Computed values

r2SCAN meta-GGA predicts that La₅Au₂C₂ [Pbam] has a ρλ along the worst axis of 42.1 ×10⁻¹⁶ Ω m² and a spin polarization P of the electric current of 1 %.
r2SCAN+SOC gives SrCa3S4 [P4/mmm] an energy separation between the VBM and the split-off band of 0.096 eV, a spin-splitting energy ΔE (VB) of 0.00 meV, a valence-band linear Rashba/Dresselhaus spin-splitting coefficient of 0.00 eV Å, a magnitude of the conduction-band spin splitting of 0.00 meV and a k-linear conduction-band spin-splitting coefficient of 0.00 eV Å.
SevenNet-0 (machine-learned potential) predicts that Y₃In₃Bi₂O₁₄ [C2] has a formation energy from the elements of -2.00 eV atom⁻¹.
r2SCAN+U shifted to the HSE06 gap gives BaFeF₅ [C2/c] an optical absorption edge at 1 μm⁻¹ (direct transitions only) of 4.99 eV, a theoretical absorption onset relative to the band gap of 0.06 eV, an optical absorption edge at 10 μm⁻¹ (direct transitions only) of 5.96 eV, a direct absorption coefficient at 589 nm of 0.00 per μm and an ideal solar cell efficiency for a 0.5 μm thick absorber with direct absorption only of 0.0 %.
r2SCAN meta-GGA gives Fe₃Pt [Cmcm] a R(450 nm) of 51 %, a R(550 nm) of 56 %, a R(633 nm) of 59 % and a R(650 nm) of 60 %.
r2SCAN meta-GGA predicts that Cu2CoGeSe4 [I-42m] has an electric field gradient (EFG) V_zz at selenium nuclei of 28.9 ×10²¹ V/m² and an electric field gradient asymmetry η at the selenium nucleus of 0.20.
DFT (PBEsol) predicts that Pt₂Pd₂Ni₂AlGa [Pmmm] (2/2 superlattice) has a ρ of 12.72 g/cc, an average distance from each atom to its closest neighbor of 2.623 Å, a lattice constant a of 3.569 Å, a b-axis lattice constant of 3.861 Å, a unit-cell parameter c of 15.48 Å and a mean interatomic distance between gallium and its 12 nearest neighbouring atoms of 2.671 Å.
DFT (PBEsol) predicts that Al₄As₃Sb [P4̄m2] has an elastic stiffness coefficient c13 of 50.57 GPa, an elastic stiffness coefficient c33 of 98.50 GPa, an elastic stiffness coefficient c44 of 45.94 GPa, an isotropic Poisson ratio (VRH) of 0.272, a Vickers hardness (empirical model) of 5.432 GPa and a polycrystalline longitudinal sound velocity of 5.452 km/s.
r2SCAN meta-GGA predicts that β-antimony(III,V) oxide has a rigidity modulus of 74.7 GPa, an elastic modulus of 180 GPa, a Poisson ratio (ν) of 0.21, a ρ of 6.61 g/cc, a B of 94.9 GPa and a Ranganathan–Ostoja-Starzewski anisotropy index of 1.1. In experiments on it, the bulk modulus is 105 GPa (powder, 296 K, synchrotron XRD in a diamond anvil cell). In experiments on SbO2 (phase not stated), the density is 6.695 g/cm³ (specific gravity).
PET-OMAD-S (machine-learned potential) predicts that Sc₂InAlN₄ [P2/m] (under uniaxial strain of +1.2% in the [100] direction) has a volume of 10.9 Å³/atom.
HSE06 hybrid DFT predicts that CeNpPO [Cmc2₁] has a theoretical energy band gap of 0.00 eV.
r2SCAN meta-GGA gives Sc₅Ru₄Cu [P4/mmm] an electric field gradient (EFG) V_zz at copper nuclei of -3.08 ×10²¹ V/m², an electric field gradient asymmetry η at the copper nucleus of 0.00, a Cu quadrupolar coupling constant C_Q (absolute value) of 16.4 MHz and a max. NQR freq. (Cu) of 8.19 MHz.
r2SCAN meta-GGA predicts that L10 MnIr [P4/mmm] (T/K = 600) has a phonon frequency below which 50% of the heat is carried of 82 cm⁻¹ and a phonon frequency below which 90% of the heat is carried of 155 cm⁻¹.
PBEsol+SOC gives Rh₂TiGe [Fm3̄m] a N(E) within ~0.2 eV of E_F of 1.302 states/eV per atom and a mean Fermi speed of 1.702 10⁵ m/s.
G0W0 from r2SCAN gives tetragonal TlS [I4/mcm] (on the r2SCAN+rVV10 structure) a theoretical direct band gap of 1.86 eV. In experiments on TlS (TlS II, α-NaFeO2 type, R-3m), the optical gap is 1.0 eV (298 K, metastable high-pressure phase, measured at ambient pressure; approximate, ±0.1 eV, optical absorption).
r2SCAN meta-GGA predicts that PbHgSeTe [P3m1] has a formation energy from the elements of -0.25 eV atom⁻¹.
r2SCAN meta-GGA gives Ni₃Sb₂S₂ [I2₁3] a compression modulus of 81 GPa.
r2SCAN meta-GGA gives CuSiAsS [R3m] (T/K = 600) a phonon frequency below which 50% of the heat is carried of 47 cm⁻¹ and a phonon frequency below which 90% of the heat is carried of 135 cm⁻¹.
DFT (PBEsol) predicts that AlInGa2PSb3 [P1] (P1 order with 83% unlike pairs) has a ρ of 5.047 g/cc, an average distance from each atom to its closest neighbor of 2.539 Å, a lattice constant a of 8.577 Å, a b-axis lattice constant of 8.592 Å and a unit-cell parameter c of 11.32 Å.
r2SCAN meta-GGA predicts that Sc₃BC₃ [P4/mmm] has a ρ of 3.50 g/cc.
the study of adsorption in HSE06+D4 (starting from r2SCAN's structures) gives Sm₂Te(0001) [R3̄m] an energy change on oxygen adsorption using the HSE06 hybrid functional with Grimme's D4 dispersion of -3.74 eV, an energy change on sulfur adsorption using the HSE06 hybrid functional with Grimme's D4 dispersion of -4.57 eV and a difference in adsorption energies ΔE_ads(O) − ΔE_ads(S) from D4-corrected HSE06 of 0.832 eV.
r2SCAN+U predicts that Ga2AlCrO6 [R3] (at 600 K) has a lattice thermal conductivity of 7.0 W/(m K), a phonon thermal conductivity of the isotopically pure crystal of 7.0 W/(m K), a phonon thermal conductivity κ_ph in grains of size 100 nm of 5.0 W/(m K), a lattice thermal diffusivity α_L of 1.7 mm²/s, a C_V/V of 4.01 MJ/(m³ K) and a C_v-weighted anharmonic phonon linewidth as % of frequency of 2.9.
r2SCAN meta-GGA predicts that BaMg2Au [Cmcm] has a theoretical energy band gap of 0.00 eV.
r2SCAN meta-GGA gives interstitial O next to interstitial O in cubic Y2O3 [Ia-3] (remark: O_i–O_i(-4) is lower with its parts further apart) an ε(4-/2-) − E_v of 2.04 eV.
r2SCAN meta-GGA predicts that Ca₃MgO₄ [Cmmm] has a compression modulus of 125 GPa.
r2SCAN+rVV10 shifted to the HSE06 gap predicts that K₂Cd₂OSe₂ [C2/m] has a theoretical absorption onset relative to the band gap of 0.07 eV, an optical absorption edge at 10 μm⁻¹ (direct transitions only) of 3.40 eV, a direct absorption coefficient at 589 nm of 0.00 per μm and an ideal solar cell efficiency for a 0.5 μm thick absorber with direct absorption only of 13.1 %.
HSE06 hybrid DFT gives NiHf₂S₄ [Fd3̄m] a theoretical energy band gap of 0.00 eV.
r2SCAN0 predicts that perovskite potassium copper trifluoride [I4/mcm] has a theoretical direct band gap of 6.24 eV.
r2SCAN+rVV10 gives C₁₁H₁₁ClN₂Sn [P1̄] an elastic stiffness constant C44 of 11.2 GPa, an elastic stiffness constant C55 of 3.8 GPa, an elastic stiffness constant C66 of 5.0 GPa, an elastic stiffness constant C14 of 1.1 GPa, an elastic stiffness constant C15 of -0.3 GPa and an elastic stiffness constant C16 of 0.7 GPa.
r2SCAN meta-GGA predicts that ZrMoSb₄ [Cm] has an absorptive part of the interband relative permittivity at 3 eV of 20 and an absorptive part of the interband relative permittivity at 5 eV of 14.
r2SCAN meta-GGA predicts that Ca₇Ni₄Sn₁₃(110) [P4/m] (outermost layer Ca₃Sn, subsurface Sn and, on the other side, outermost layer Sn, subsurface Ni) has a surface energy γ̄ (mean of top and bottom surfaces) of 0.80 J/m^2 and a tensile surface stress averaged over both faces and all in-plane directions of 0.7 N/m.
r2SCAN+U predicts that Sr3Mn2RuO9 [P-3m1] has a ρλ along the worst axis of 50.7 ×10⁻¹⁶ Ω m² and a spin polarization P of the electric current of 100 %.